An In-on-Al antisite (In$_{\mathrm{Al}}$) in InAl$_{3}$As$_{4}$ [P$\bar{4}$3m] (at the chemical potential limit most favorable to the defect) was studied in r2SCAN with HSE06 band edges, where its E$_{f}$(q = 0, E$_{F}$ = E$_{VBM}$) equals 0.03 eV. RePO5 [C2/c] was studied in r2SCAN meta-GGA, where its hydrostatic pressure coefficient of the energy gap equals 17.8 meV/GPa, its calculated band gap volume deformation potential equals -1.17 eV, its d ln M/d ln V equals -1.78 and its modulus of hydrostatic compression equals 65.5 GPa. Within r2SCAN+D4, YSbSe [P4/nmm] is found to have a magnetization M of 0.0 μB per atom. Al$_{4}$Pu$_{4}$O$_{11}$ [Pm] was studied in r2SCAN+U, where its Pu-projected spin moment magnitude from a calculation with spin-orbit coupling equals 4.38 Bohr magnetons. CaCu3O(PO4)3 [P21/m] was studied in r2SCAN meta-GGA, where its energy above the convex hull equals 105 meV/atom, its cohesive energy equals 4.85 eV/atom and its density equals 3.91 g/cc. Within r2SCAN+rVV10, HgCd$_{3}$S$_{4}$ [Pmn2$_{1}$] is found to have a highest phonon frequency ω$_{max}$ of 301 cm-1, a frequency of the uppermost LO branch as q → 0 of 300 cm-1, a mean phonon frequency of 168 cm-1, a Debye temp. (from avg. phonon frequency) of 323 K, a maximum phonon gap width Δω$_{max}$ of 82 cm-1 and a zero-point energy correction of 31.3 meV/atom. Within r2SCAN+U, SnWF$_{5}$ [C2/c] is found to have a T$_{N}$ of 8.5 K, a T$_{MF}$ of 23 K, a Curie–Weiss temperature of -21 K, a magnon bandwidth W of 4.2 meV, a maximum magnon velocity of 2.3 km s⁻¹ and a velocity of the slowest spin waves of 0.45 km s⁻¹. Experiment gives InP (F-43m) a band gap of 1.34 eV (zincblende, 300 K, direct). Within DD-PBE0, zinc-blende InP [F-43m] is found to have a calculated largest energy gap near the Fermi level of 1.135 eV and a calculated occupied-unoccupied gap of 1.135 eV. Within r2SCAN meta-GGA, Yb$_{6}$IrO$_{12}$ [R$\bar{3}$] is found to have a hole effective mass in the ab plane of 6.7 m_0 and a m*$_{h}$,∥c of 2.1 m_0. LaPt$_{2}$Zn$_{2}$ [I4/mmm] was studied in r2SCAN meta-GGA, where its modulus of rigidity (G) equals 21.5 GPa, its E equals 60.8 GPa, its Poisson's ratio equals 0.41, its density equals 11.3 g/cc, its modulus of hydrostatic compression equals 115 GPa and its Ranganathan–Ostoja-Starzewski anisotropy index equals 0.31. ZrFeCo$_{4}$ [F$\bar{4}$3m] was studied in LAK, where its magnetization M equals 1.5 μB per atom. Ag$_{2}$Au$_{3}$ [I4/mmm] was studied in r2SCAN meta-GGA, where its imaginary part of the interband dielectric function at 0.5 eV equals 23, its imaginary part of the interband dielectric function at 0.75 eV equals 25, its imaginary part of the interband dielectric function at 1 eV equals 13, its imaginary part of the interband dielectric function at 1.25 eV equals 5.0, its imaginary part of the interband dielectric function at 1.5 eV equals 2.6 and its imaginary part of the interband dielectric function at 2 eV equals 1.1. Within r2SCAN+rVV10, a neutral Cd vacancy in CdZn3Se4 [P-43m] (Cd-rich) is found to have an E$_{f}$ of 3.5 eV. Ti$_{3}$N$_{2}$S [P6$_{3}$/mmc] was studied in r2SCAN meta-GGA, where its DOS(E$_{F}$) equals 0.33 per eV per atom. O-site Cl (Cl$_{\mathrm{O}}$) in B-niobium(V) oxide [C2/c] (8f (0.11, 0.45, 0.97)) was studied in HSE06 hybrid DFT (remark: further charges may be stable), where its ε(+1/0) − E$_{v}$ equals 3.50 eV and its E$_{c}$ − ε(+1/0) equals 0.60 eV. Within r2SCAN meta-GGA, HfFe2Pd8 [C2/m] is found to have a calculated SOC-corrected band gap of 0.00 eV. Within HSE06+D3, C18H4F4N4S4 [P-1] (at 3 GPa) is found to have an electron band mass of 1.57 m_0. Experimentally, CdGa2Se4 (defect chalcopyrite, I-4) has a band gap of 2.43 eV (298 K). Within HSE06 hybrid DFT, CdGa2Se4 [R3] is found to have a calculated band-gap energy of 2.3 eV. Within r2SCAN+rVV10, C$_{2}$H$_{6}$N$_{8}$O$_{3}$Pb [P2$_{1}$/c] is found to have a mean atoms-in-molecules (AIM) charge on Pb of 1.49 e, a mean atoms-in-molecules (AIM) charge on C of 1.08 e, a mean atoms-in-molecules (AIM) charge on O of -1.26 e, a mean atoms-in-molecules (AIM) charge on N of -0.45 e and a mean atoms-in-molecules (AIM) charge on H of 0.63 e. NaBaLaCl6 [P3] was studied in GGA-PBEsol, where its enthalpy of formation equals -2.4 eV/atom. PF3 [Ama2] (at 1 GPa) was studied in r2SCAN+D3(BJ), where its lowest ω$_{opt}$(Γ) (< 0 if imaginary) equals 54.17 cm-1. Within r2SCAN meta-GGA, Sr2Ir3As4 [Fmmm] is found to have a mean atoms-in-molecules (AIM) charge on Sr of 1.46 e, a mean atoms-in-molecules (AIM) charge on Ir of -0.53 e and a mean atoms-in-molecules (AIM) charge on As of -0.33 e. MoPd$_{5}$Au$_{4}$ [P4/mmm] was studied in r2SCAN meta-GGA, where its DOS(E$_{F}$) equals 0.53 per eV per atom. S-site N (N$_{\mathrm{S}}$) in Mg$_{4}$Se$_{3}$S [Pmn2$_{1}$] was studied in r2SCAN+rVV10 with HSE06 band edges, where its ε(0/−1) − E$_{v}$ equals 0.80 eV and its E$_{c}$ − ε(0/−1) equals 3.06 eV. Within r2SCAN meta-GGA, CoRh$_{8}$ [I4/mmm] is found to have a d ln M/d ln V of 2.50 and a modulus of hydrostatic compression of 266 GPa. Within r2SCAN meta-GGA, Al migration by the interstitial mechanism in BN [F-43m] (zinc-blende, charge +3) is found to have a three-dimensional migration energy of 2.57 eV. Hf$_{3}$SnO$_{2}$ [C2/m] was studied in r2SCAN+D3(BJ), where its calculated band-gap energy equals 0.0 eV. Within r2SCAN meta-GGA, a (001) slab of HfAu$_{4}$Zn [C2/m] (top layer Zn, then Au and, on the other side, top layer Au, then Au and Hf) is found to have an avg. surface energy γ$_{s}$ of 1.12 J/m^2 and a mean surface stress (f$_{xx}$ + f$_{yy}$)/2 (tension positive) of 0.7 N/m. Measurements on unstrained TaS2 (Fmm2) find a volume of 35.06 Å³/atom (diffraction). Within rVV10, tantalum(IV) sulfide [R$\bar{3}$m] (-2.4% (0001) biaxial strain) is found to have a V/N of 20 Å3/atom. Within HSE06 hybrid DFT, TlAmBr$_{3}$ [Cmcm] is found to have a calculated min. direct gap of 1.66 eV. Within r2SCAN+rVV10, amorphous Si65N35 at 2.403 g/cm³ (remark: a learned potential made the glass) is found to have an E of 145.792 GPa, a ⟨CN⟩ of 3.597, a mean nearest-neighbour bond distance of 2.026 Å, an E$_{form}$ of -0.473 eV/atom and a scalar pressure of -4.273 GPa. C$_{12}$H$_{9}$Cl$_{3}$INO [P$\bar{1}$] was studied in r2SCAN+rVV10, where its N quadrupolar coupling constant C$_{Q}$ (absolute value) equals 3.81 MHz, its highest N NQR frequency equals 3.13 MHz, its zz component of the I electric-field-gradient tensor in its principal axis system equals 106 ×10²¹ V/m², its asymmetry parameter η of the I EFG tensor equals 0.05, its I quadrupolar coupling constant C$_{Q}$ (absolute value) equals 1766 MHz and its highest I NQR frequency equals 530 MHz.